Crystal; Symmetry; Case; measured; Method; Remark; Result
RbLuS₂; P3̄m1; -; RbLuS2 (R-3m): volume 26.25 Å³/atom (293 K, diffraction); r2SCAN+rVV10; -; volume 26 Å³/atom
KPtTaTe₃; P2₁/m; -; -; r2SCAN; -; volume 28 Å³/atom
antifluorite beryllium carbide; -; under biaxial strain of +0.8% in the (001) plane; -; PBE; -; "energy relative to the unstrained cell 1.216 meV/atom; mean in-plane stress, positive in tension 4.542 GPa"
manganese(II) fluoride; P3̄1m; -; MnF2 (P42/mnm): density 3.98 g/cm³ (single crystal); r2SCAN+U+rVV10; -; "density 4.05 g/cm³; energy above competing phases 30 meV/atom"
RuV₂O₆; P4₂/mnm; -; -; r2SCAN; -; calculated band gap 0.0 eV
RbAlF4; P-4; -; RbAlF4 (P4/mbm): volume 13.75 Å³/atom (diffraction); PBE; -; volume 19 Å³/atom
AlBNAs; R3m; under biaxial strain of +2.4% in the (101̄0) plane; -; r2SCAN; -; volume 13 Å³/atom
NiSO; R3m; isolated sheet, 2L; -; LDA; -; cleavage energy 0.1 J/m2
PbBi₂O₄; I4/mmm; -; -; r2SCAN+rVV10; -; volume 18 Å³/atom
SbGaSe₂S; -; isolated sheet, 2L, parallel, top-layer Se over bottom-layer S; -; r2SCAN+rVV10; doubtful; ionization energy 5.4 eV
BaInGeH; P3m1; -; -; HSE06; -; calculated band gap 0.9 eV
ordered Ga₀.₅Sc₀.₅N; R3̄m; -; -; LDA; -; calculated smallest direct gap 1.122 eV
rocksalt quicklime; Fm3̄m; -; bulk modulus 111 GPa (300 K); PBEsol; -; bulk modulus 116 GPa
Pb3Ta2Sb2O13; Cm; -; -; r2SCAN; -; energy of formation -2.1 eV/atom
Mn2IrPt; P4/mmm; -; -; PBE; -; volume 14 Å³/atom
2H-silicon; -; biaxially strained by +3% in the (0001) plane, cell otherwise fixed; unstrained Si (4H, P63/mmc): optical gap 1.2 eV (single crystal); HSE06@PBE; -; calculated band gap 1.0 eV